Computed values

r²SCAN run on CuMgBeAlS₄ in Pc finished: computed band gap = 2.88 eV
r²SCAN run on Y-Hf-Ni compound Y₃HfNi₈ in R3m finished: computed band gap = 0.00 eV
vdW-DF-C09 run on NbSnAs (niobium tin arsenide) in P4/nmm, in the unit cell of NbGeAs finished: computed band gap = 0.00 eV
HSE06 run on AgZnPS₄ in Pna2₁ finished: computed band gap = 3.40 eV; vs experimental value: band gap 2.76 eV (powder, optical gap)
HSE06 run on nitrogen trifluoride (NF₃) in I4̄3m finished: computed band gap = 8.79 eV
HSE06 run on CaCo₂AsN in Cmcm finished: computed band gap = 0.00 eV
r²SCAN run on La-Sc compound LaSc₅ in Cm finished: computed band gap = 0.00 eV
HSE06 run on SrMgZn₂O₄ (strontium magnesium zinc oxide) in I4̄2m finished: computed band gap = 3.08 eV
HSE03 run on Rh-Cu compound Rh₃Cu in I4/mmm finished: computed band gap = 0.00 eV
HSE06 run on Sr3YIrO6 in R-3c finished: computed band gap = 3.89 eV
PBEsol run on Cs₂HfBr₄I₂ in I4/mmm finished: computed band gap = 2.53 eV
HSE06 run on Na2Tl3GaBr6 in C2/m finished: computed band gap = 2.65 eV